crystal	space group	case	method	result	measured
La2CoGaO6 (lanthanum cobalt gallium oxide)	R-3	-	r²SCAN	enthalpy of formation -2.8 eV/atom	-
Pt4Pd3NiSi8 (platinum palladium nickel silicide)	Pm	+3% biaxial strain in the (001) plane	GGA-PBEsol	V/N 15 Å³ per atom	-
LiI (lithium iodide)	Fm-3m	(110) facet, 6.4 Å film	HSE06@PBE	calculated smallest valence-to-conduction band gap at the same k-point 4.115 eV	bulk LiI (NaCl structure, Fm-3m): band gap = 6.1 eV
SiC	P-6m2	-1.5% biaxial strain in the (0001) plane	HSE	calculated smallest valence-to-conduction band gap at the same k-point 2.806 eV	unstrained SiC (3C, F-43m): smallest direct gap = 6.0 eV (298 K)
antiperovskite Ni3InN	-	-	linear response in PBEsol	electron-phonon coupling constant 0.31	-
omega-phase Ti	-	at 12 GPa	r²SCAN	lowest zone-center optical phonon frequency (negative if imaginary) 161.8 cm⁻¹; phonon-induced electrical resistivity parallel to the basal plane at 300 K 44.10 μΩ-cm; c-axis ρe-ph at 300 K 42.42 μΩ-cm; dimensionless electron–phonon coupling λel-ph 0.454; average distance an electron travels between collisions at 300 K 3.460 nm	Ti (P63/mmc) at ambient pressure: electron–phonon coupling constant = 0.38 (empirical, from tunnelling, Tc and specific heat); Ti (hexagonal, P63/mmc) at ambient pressure: resistivity = 45.4 μΩ cm (single crystal, in the basal plane, 298 K), resistivity = 48 μΩ cm (single crystal, along c, 298 K)
antiperovskite Sc3BPb	-	-	GGA-PBEsol	V/N 20 Å³ per atom	volume = 19.75 Å³/atom (diffraction)
RbCl3 (rubidium chloride)	R-3m	-	r2SCAN+rVV10	mean effective mass m* of the heavier charge carrier 4.26 m_0; ratio of the larger to the smaller of the average electron and hole effective masses 3.07	-